First-principles data

Within r2SCAN shifted to the HSE06 gap, NaLi6TaO6 (R-3m, No. 166) is found to have a refractive index at long wavelengths of 1.78, an electronic permittivity of 3.16, a refractive index at 589 nm of 1.81, a birefringence at long wavelengths of 0.036, a birefringence at 589 nm of 0.039 and a Abbe number of 38.
CsNaPuO3 (P21/m, No. 11) was studied in r2SCAN shifted to the HSE06 gap, where its refractive index at long wavelengths equals 1.85, its electronic permittivity equals 3.43, its refractive index at 589 nm equals 1.92, its birefringence at long wavelengths equals 0.184, its birefringence at 589 nm equals 0.249 and its Abbe number equals 11.
Within r2SCAN shifted to the HSE06 gap, Ba2Zn3F10 (C2/m, No. 12) is found to have a refractive index at long wavelengths of 1.53, an electronic permittivity of 2.35, a refractive index at 589 nm of 1.54, a birefringence at long wavelengths of 0.007, a birefringence at 589 nm of 0.007 and a Abbe number of 93.
Within r2SCAN+U+rVV10 shifted to the HSE06 gap, Ti2Br3Cl3 (Pm, No. 6) is found to have a refractive index at long wavelengths of 2.02, an electronic permittivity of 4.08, a refractive index at 589 nm of 2.11, a birefringence at long wavelengths of 0.216, a birefringence at 589 nm of 0.269 and an onset of direct absorption at 1 per μm of 2.52 eV.
Experimentally, ZnIn2Se4 (I-4) has an electronic permittivity of 6.84 (film, nanostructure, transmittance and reflectance). ZnIn2Se4 (R3m, No. 160) was studied in r2SCAN+rVV10 shifted to the HSE06 gap, where its refractive index at long wavelengths equals 2.88, its electronic permittivity equals 8.30, its refractive index at 589 nm equals 3.31, its birefringence at long wavelengths equals 0.246, its birefringence at 589 nm equals 0.570 and its onset of direct absorption at 1 per μm equals 0.80 eV.
As measured, Gd2SiO5 (P21/c) has a refractive index of 1.85 (emission peak 430 nm). Gd2SiO5 (P21/c, No. 14) was studied in r2SCAN shifted to the HSE06 gap, where its refractive index at long wavelengths equals 1.84, its electronic permittivity equals 3.39, its refractive index at 589 nm equals 1.86, its birefringence at long wavelengths equals 0.029, its birefringence at 589 nm equals 0.030 and its Abbe number equals 61.
Within r2SCAN+rVV10 shifted to the HSE06 gap, PuBr4 (C2/m, No. 12) is found to have a refractive index at long wavelengths of 2.27, an electronic permittivity of 5.14, a refractive index at 589 nm of 2.59, a birefringence at long wavelengths of 0.243, a birefringence at 589 nm of 0.387 and an onset of direct absorption at 1 per μm of 1.64 eV.
MgHgTe2 (R3m, No. 160) was studied in r2SCAN+rVV10 shifted to the HSE06 gap, where its refractive index at long wavelengths equals 2.82, its electronic permittivity equals 7.94, its refractive index at 589 nm equals 3.04, its birefringence at long wavelengths equals 0.122, its birefringence at 589 nm equals 0.006 and its onset of direct absorption at 1 per μm equals 1.06 eV.